Computed values

We ran r2SCAN meta-GGA on the (011) surface of CaRuZn (Imma) (ending in Ca over Ru2Zn) and found that its E_vac − E_F is 2.0 eV.
We ran r2SCAN meta-GGA on orthorhombic Fe5 Mn1 (102) (No. 38) (Fe-terminated, with Fe and 2 Fe beneath) and found that its E_vac − E_F is 4.2 eV.
We ran r2SCAN meta-GGA on rhombohedral Ta5 W2 (101̄7) (No. 166) and found that its E_vac − E_F is 4.8 eV.
We ran r2SCAN meta-GGA on orthorhombic Au2 Pd3 Sc1 (151) (No. 65) and found that its E_vac − E_F is 4.6 eV.
When tetragonal Fe1 La1 Si1 (001) (No. 129) (La-terminated, with Si beneath) is calculated with r2SCAN meta-GGA, the E_vac − E_F is 2.1 eV. In the lab, Fe1 La1 Si1 (P4/nmm) shows a work function of 3.2 eV (powder).
We ran r2SCAN meta-GGA on monoclinic Al1 Ge6 Nd2 (111̄) (No. 12) (terminated by a half layer of Ge, with 3 Ge beneath) and found that its E_vac − E_F is 4.1 eV.
We ran HSE06 hybrid DFT on tetragonal B2 Ba1 Co2 (100) (No. 139) (t_film = 12.6 Å) and found that its E_vac − E_F is 3.3 eV.
When the (100) surface of La2Pd3ZnSn4 (P-4m2) (ending in LaPdZnSn2 over LaPd2Sn2) is calculated with r2SCAN meta-GGA, the E_vac − E_F is 4.1 eV.
We ran r2SCAN meta-GGA on the (011) surface of HfZr2IrAu2Al3 (Amm2) (ending in Au over Zr) and found that its E_vac − E_F is 4.3 eV.
We ran r²SCAN+rVV10 on the (001) surface of SrPdPtBi2 (P21/m) (ending in Pd over Bi) and found that its E_vac − E_F is 4.4 eV.
When the (10-10) surface of Sc4Ag2InAl (R-3m) (7.0 Å film) is calculated with r²SCAN+D3(BJ)-ATM, the E_vac − E_F is 3.6 eV.
We ran r²SCAN+SOC on orthorhombic Ag2 Al2 Cu1 (010) (No. 44) (t_film = 3.8 Å) and found that its E_vac − E_F is 4.1 eV.